HfSn3S4Se4 [Cm] was studied in r2SCAN+D3(BJ), where its electron effective mass equals 0.44 electron masses.

TeAsI [P2_1/m, no. 11] (-1.2% biaxial strain in the (100) plane) was studied in HLE16, where its electron effective mass equals 0.47 electron masses.

Within OFR2, Na2InGaSe4 [I-4] is found to have an electron effective mass of 0.23 electron masses.

Ag2GaAlTe4 (silver gallium aluminum telluride) [I-4, no. 82] was studied in r2SCAN+rVV10, where its electron effective mass equals 0.13 electron masses.

Within r2SCAN meta-GGA, Ba2Ag2NiO2Se2 [I4/mmm, no. 139] is found to have an electron effective mass of 0.96 electron masses.

Within r2SCAN meta-GGA, Fr3YLu2S6 (francium yttrium lutetium sulfide) [C2/m, no. 12] (at 2 GPa) (remark: doubtful) is found to have an electron effective mass of 0.43 electron masses.

MgSnPSb [I2_12_12_1, no. 24] was studied in DFT (PBEsol), where its electron effective mass equals 0.07 electron masses.

A free-standing 2D crystal of C3NH5Br [P-1, no. 2] (1 layer) was studied in HISS (remark: doubtful), where its electron effective mass equals 1.87 electron masses.

AgTeS [P1, no. 1] was studied in r2SCAN+rVV10, where its electron effective mass equals 0.27 electron masses.

Within r2SCAN meta-GGA, RbF2 (rubidium fluoride) [I4/mmm, no. 139] is found to have an electron effective mass of 13.00 electron masses.

A free-standing 2D crystal of gold(I) iodide (AuI) [C2/m, no. 12] (4 layers) was studied in HSE06+D3(BJ), where its electron effective mass equals 0.96 electron masses.

Within r2SCAN+rVV10, C4H6AuClN2 [P-1, no. 2] is found to have an electron effective mass of 5.50 electron masses.

Ge2In2S5 [P-3m1, no. 164] was studied in r2SCAN meta-GGA, where its electron effective mass equals 0.31 electron masses.

Within HSE06 with spin-orbit coupling where it matters, bismuth(III) sulfide (Bi2S3) [C2/m, no. 12] is found to have an electron effective mass of 0.39 electron masses. Measurements on Bi2S3 (Pnma) find an electron mass of 0.76 m_e (polycrystal, 3.4e+19 carriers per cm³, 295 K).

Within AK13, GaAl4P2As3 [R3m] (+3.6% shear strain between [11-20] and [0001]) is found to have an electron effective mass of 0.47 electron masses.

Within HSE06+D3, C8H4N2S2 [P21/c] (remark: doubtful) is found to have an electron effective mass of 3.72 electron masses.

Within r2SCAN+U+rVV10, TlMoOI4 [C2, no. 5] is found to have an electron effective mass of 3.70 electron masses.

C9H4ClErN2O8 [P-1, no. 2] was studied in r2SCAN+rVV10, where its electron effective mass equals 16.00 electron masses.

Within r2SCAN meta-GGA, Na2InCrS4 (sodium indium chromium sulfide) [P2/m, no. 10] is found to have an electron effective mass of 1.10 electron masses.

Within AK13, Mg3Al2O6 (magnesium aluminum oxide) [R3m, no. 160] is found to have an electron effective mass of 0.47 electron masses.

Within rev-vdW-DF2, GeBiSbTe4 [P21/m] is found to have an electron effective mass of 0.10 electron masses.

CsCrP2Se7 [C2, no. 5] was studied in r2SCAN+rVV10, where its electron effective mass equals 1.10 electron masses.

Cs3KPt2H4 [P-4m2] was studied in DFT (PBEsol), where its electron effective mass equals 0.67 electron masses.

Cr(NH3)2HP2O7·3H2O [P-1, no. 2] was studied in r2SCAN+U+rVV10, where its electron effective mass equals 35.00 electron masses.

Within r2SCAN+rVV10, RbKGeSe2S [C2/m, no. 12] is found to have an electron effective mass of 1.00 electron masses.

Na2SiTeO6 [R3] was studied in r2SCAN meta-GGA, where its electron effective mass equals 0.54 electron masses.

barite-type calcium sulfate [Pnma, no. 62] was studied in r2SCAN meta-GGA, where its electron effective mass equals 0.81 electron masses.

Within r2SCAN+rVV10, FrDyCdSe3 (francium dysprosium cadmium selenide) [Cmcm, no. 63] is found to have an electron effective mass of 0.27 electron masses.

wurtz-stannite Li2CdSiS4 was studied in r2SCAN meta-GGA, where its electron effective mass equals 0.32 electron masses.

Within HSE12s, In2AlGaSe4 (indium aluminum gallium selenide) [P1, no. 1] is found to have an electron effective mass of 0.18 electron masses.

Within r2SCAN+rVV10, C14H10Cu2N6O [Pc, no. 7] is found to have an electron effective mass of 7.00 electron masses.

Within DFT (PBEsol), HfSnO4 (hafnium tin oxide) [P-4m2, no. 115] (at 6 GPa) is found to have an electron effective mass of 0.30 electron masses.